RuMnV$_6$ (Amm2) by r²SCAN -> energy above the convex hull 41 meV/atom, cohesive energy 4.90 eV atom⁻¹, total density of states (TDOS) at E$_F$ 0.78 per eV per atom, band-structure Sommerfeld coefficient γ$_{band}$ 14.64 mJ/(mol K²), density ρ 7.44 g/cc
Au$_2$AgSc$_3$ (P4/mmm) by r²SCAN -> energy above the convex hull 16 meV/atom, cohesive energy 4.30 eV atom⁻¹, total density of states (TDOS) at E$_F$ 0.62 per eV per atom, band-structure Sommerfeld coefficient γ$_{band}$ 8.76 mJ/(mol K²), density ρ 9.02 g/cc, ΔE$_f$ with SOC -0.691 eV atom⁻¹
La4AgZn3 (P4/mmm) by r²SCAN -> energy above the convex hull 0.0 meV/atom, cohesive energy 3.19 eV atom⁻¹, total density of states (TDOS) at E$_F$ 0.91 per eV per atom, band-structure Sommerfeld coefficient γ$_{band}$ 17.20 mJ/(mol K²), density ρ 6.67 g/cc
Ga$_2$Ir (Fm$\bar{3}$m) by PBEsol -> lowest Γ-point phonon frequency excluding acoustic modes (imaginary reported as negative) 170.8 cm-1, isotropically averaged linear thermal expansion coefficient (TEC) at 300 K 7.843 ×10⁻⁶ K⁻¹, heat-capacity-weighted average of the mode Grüneisen parameters at 300 K 1.504, Cp (300 K) 73.23 J/(mol K), entropy S at T = 298.15 K 114.48 J/(mol K)
Mg$_{10}$LaCa (Pmmm) by r²SCAN -> energy above the convex hull 50 meV/atom, cohesive energy 1.98 eV atom⁻¹, total density of states (TDOS) at E$_F$ 0.53 per eV per atom, band-structure Sommerfeld coefficient γ$_{band}$ 15.1 mJ/(mol K²), density ρ 2.21 g/cc
SnAuNi (Pnma) by r²SCAN -> energy above the convex hull 6 meV/atom, cohesive energy 3.93 eV atom⁻¹, total density of states (TDOS) at E$_F$ 0.43 per eV per atom, band-structure Sommerfeld coefficient γ$_{band}$ 3.00 mJ/(mol K²), density ρ 11.79 g/cc, ΔE$_f$ with SOC -0.153 eV atom⁻¹
Ni$_{14}$TaMg (P4/mmm) by r²SCAN -> energy above the convex hull 43 meV/atom, cohesive energy 4.75 eV atom⁻¹, total density of states (TDOS) at E$_F$ 0.91 per eV per atom, band-structure Sommerfeld coefficient γ$_{band}$ 34.4 mJ/(mol K²), density ρ 9.52 g/cc, ΔE$_f$ with SOC -0.076 eV atom⁻¹
Co$_3$Ta (Fmmm) by PBEsol+DMFT -> Sommerfeld coefficient 31.796 mJ/(mol K²)
Ca$_3$Ba$_2$Si$_7$ (P$\bar{6}$2m) by r²SCAN -> energy above the convex hull 3 meV/atom, cohesive energy 4.11 eV atom⁻¹, total density of states (TDOS) at E$_F$ 0.24 per eV per atom, band-structure Sommerfeld coefficient γ$_{band}$ 6.8 mJ/(mol K²), density ρ 3.31 g/cc
CuPt$_2$Mg$_3$La$_3$ (P$\bar{6}$2m) by r²SCAN -> energy above the convex hull 0.0 meV/atom, cohesive energy 4.28 eV atom⁻¹, total density of states (TDOS) at E$_F$ 0.67 per eV per atom, band-structure Sommerfeld coefficient γ$_{band}$ 14.13 mJ/(mol K²), density ρ 7.37 g/cc, ΔE$_f$ with SOC -0.694 eV atom⁻¹
Pd$_4$Y$_3$Ca (P4/mmm) by r²SCAN -> energy above the convex hull 22 meV/atom, cohesive energy 4.70 eV atom⁻¹, total density of states (TDOS) at E$_F$ 0.53 per eV per atom, band-structure Sommerfeld coefficient γ$_{band}$ 10.00 mJ/(mol K²), density ρ 7.10 g/cc
AuCrS₂ (R-3m) by r²SCAN -> vibrational entropy at 50 K 18.8 J/(mol K), vibrational entropy at 100 K 42.8 J/(mol K), vibrational entropy at 200 K 86.0 J/(mol K), vibrational entropy at 298 K 119.2 J/(mol K), vibrational entropy at 600 K 184.4 J/(mol K), vibrational entropy at 1000 K 234.0 J/(mol K)
NbTi$_{15}$O$_{32}$ (P$\bar{4}$m2) by r2SCAN+U -> energy above the convex hull 0.0 meV/atom, total density of states (TDOS) at E$_F$ 0.10 per eV per atom, band-structure Sommerfeld coefficient γ$_{band}$ 11.0 mJ/(mol K²), density ρ 3.96 g/cc
MnNaRb$_2$O$_4$ (P2$_1$/m) by r2SCAN+U -> vibrational entropy at 50 K 32.0 J/(mol K), vibrational entropy at 100 K 85.6 J/(mol K), vibrational entropy at 200 K 171.2 J/(mol K), vibrational entropy at 298 K 233.6 J/(mol K), vibrational entropy at 600 K 357.6 J/(mol K), vibrational entropy at 1000 K 455.2 J/(mol K)
AuMg$_2$Ca (Cmcm) by r²SCAN -> energy above the convex hull 0.0 meV/atom, cohesive energy 2.76 eV atom⁻¹, total density of states (TDOS) at E$_F$ 0.46 per eV per atom, band-structure Sommerfeld coefficient γ$_{band}$ 4.36 mJ/(mol K²), density ρ 4.97 g/cc, ΔE$_f$ with SOC -0.542 eV atom⁻¹
ZnZr$_6$Te$_2$ (P$\bar{6}$2m) by r²SCAN -> energy above the convex hull 0.0 meV/atom, cohesive energy 5.08 eV atom⁻¹, total density of states (TDOS) at E$_F$ 0.41 per eV per atom, band-structure Sommerfeld coefficient γ$_{band}$ 8.64 mJ/(mol K²), density ρ 7.34 g/cc, ΔE$_f$ with SOC -0.611 eV atom⁻¹
wurtzite lithium fluoride (LiF) by r2SCAN, harmonic, at constant volume -> harmonic heat capacity C$_V$ at 298 K (r2SCAN) 38.2 J/(mol K); vs experimental value: LiF (Fm-3m): heat capacity = 41.6 J/(mol K) (298.15 K, evaluated compilation)
Ga$_7$Ca$_{11}$ (Fm$\bar{3}$m) by r²SCAN -> energy above the convex hull 10 meV/atom, cohesive energy 2.82 eV atom⁻¹, total density of states (TDOS) at E$_F$ 0.48 per eV per atom, band-structure Sommerfeld coefficient γ$_{band}$ 20.3 mJ/(mol K²), density ρ 3.00 g/cc
Ti$_5$S$_8$ (C2/m) by r²SCAN -> vibrational entropy at 50 K 16 J/(mol K), vibrational entropy at 100 K 74 J/(mol K), vibrational entropy at 200 K 212 J/(mol K), vibrational entropy at 298 K 320 J/(mol K), vibrational entropy at 600 K 532 J/(mol K), vibrational entropy at 1000 K 694 J/(mol K)
Al$_3$AgNiPtZr$_3$ (P$\bar{6}$) by PBEsol+DMFT -> Sommerfeld coefficient 12.231 mJ/(mol K²)
Pr2O2S (P-3m1) by r²SCAN -> constant-volume heat capacity at 50 K 21.0 J/(mol K), constant-volume heat capacity at 100 K 55.0 J/(mol K), constant-volume heat capacity at 200 K 93.0 J/(mol K), constant-volume heat capacity at 298 K 108.0 J/(mol K), constant-volume heat capacity at 600 K 120.0 J/(mol K), constant-volume heat capacity at 1000 K 123.0 J/(mol K)
Sc3CoPt2 (P4/mmm) by PBEsol+DMFT -> Sommerfeld coefficient 14.964 mJ/(mol K²)
amorphous Si58Ba26Zr16 oxide by r2SCAN+rVV10 (remark: a learned potential made the glass) -> vibrational entropy S$_{vib}$ at 300 K 2.26 k_B per atom, ZPE 85.6 meV/atom
UBa$_2$K$_3$S$_6$ (C2/m) by r2SCAN+rVV10 -> constant-volume heat capacity at 50 K 101 J/(mol K), constant-volume heat capacity at 100 K 200 J/(mol K), constant-volume heat capacity at 200 K 266 J/(mol K), constant-volume heat capacity at 298 K 283 J/(mol K), constant-volume heat capacity at 600 K 295 J/(mol K), constant-volume heat capacity at 1000 K 298 J/(mol K)